{"formula": "Sc3Ni2Rh", "sg": "No. 123", "xc": "r2SCAN", "states at the Fermi level [per eV per atom]": 0.53}
{"formula": "Hf2ZrZn", "sg": "No. 10", "xc": "r2SCAN", "interband ε2 (3 eV)": 18, "interband ε2 (5 eV)": 6.7}
{"formula": "Y2Au2Zn", "sg": "No. 127", "xc": "r2SCAN", "mean Bader basin volume (Y) [Å³]": 15.7, "mean Bader basin volume (Au) [Å³]": 29.0, "mean Bader basin volume (Zn) [Å³]": 23.5}
{"formula": "ZnBiP14", "sg": "No. 62", "xc": "r2SCAN", "states at Fermi level with spin-orbit coupling [per eV per atom]": 0.20}
{"formula": "LaCuOSe", "sg": "No. 129", "xc": "PBEsol", "remark": "without LO-TO splitting", "highest zone-center phonon [cm-1]": 438}
{"formula": "ordered SrZr0.2Ti0.8O3", "sg": "No. 166", "experiment": "SrZr0.2Ti0.8O3 (alloy, Pm-3m): band gap 3.19 eV (nanostructure, UV-visible absorption onset)", "xc": "HSE06", "theoretical band gap with spin-orbit coupling [eV]": 3.51}
{"formula": "USiAsO", "sg": "No. 59", "xc": "r2SCAN", "mean Bader charge (U) [e]": 2.15, "mean Bader charge (Si) [e]": 0.30, "mean Bader charge (As) [e]": -1.17, "mean Bader charge (O) [e]": -1.29}
{"formula": "Cd2HgAsI3", "sg": "No. 6", "xc": "HSE06", "theoretical band gap [eV]": 1.71}
{"formula": "NiIrP", "sg": "No. 216", "xc": "r2SCAN", "volume [Å³/atom]": 13.0}
{"formula": "Pt2Pd3Cu", "sg": "No. 123", "xc": "EAM (force field)", "elastic constant C44 [GPa]": 84.58, "Poisson's ratio (Hill average)": 0.364, "longitudinal speed of sound in a polycrystal [km/s]": 4.323, "transverse speed of sound in a polycrystal [km/s]": 2.000, "elastic Debye temperature [K]": 276.4}
{"formula": "CrMnFeAl", "sg": "R3m", "xc": "r2SCAN", "bulk modulus [GPa]": 104}
{"formula": "Ge(SO3)2", "sg": "No. 14", "case": "chlorine substituting for oxygen, on the 4e position, fractional coordinates 0.3, 0.72, 0.59", "xc": "HSE06", "transition level above valence band (+1/0) [eV]": 2.67, "transition level below conduction band (+1/0) [eV]": 2.40, "transition level above valence band (0/-1) [eV]": 4.03, "transition level below conduction band (0/-1) [eV]": 1.04}
{"formula": "Ba2SrAs2", "sg": "No. 164", "case": "+1.5% (0001) biaxial strain, out-of-plane dimension fixed", "xc": "r2SCAN", "theoretical band gap [eV]": 0.69}
{"formula": "Mg2NiAg", "sg": "No. 123", "xc": "r2SCAN", "nearest neighbours (Mg–Ni) [Å]": 2.64, "nearest neighbours (Mg–Ag) [Å]": 2.87}
{"formula": "(110) perovskite-type CeRh3B surface", "case": "top layer half a plane of Rh, then CeRhB", "xc": "r2SCAN", "tensile surface stress averaged over directions [N/m]": 1.8}
{"formula": "Zr7Bi", "sg": "No. 225", "xc": "r2SCAN", "remark": "metallic, and in good metals electrons carry most of the heat", "bulk over shear modulus": 2.67, "longitudinal sound speed [km/s]": 4.34, "transverse sound speed [km/s]": 2.17, "mean sound speed [km/s]": 2.43, "Debye temperature [K]": 254, "minimum lattice thermal conductivity [W/(m K)]": 0.59}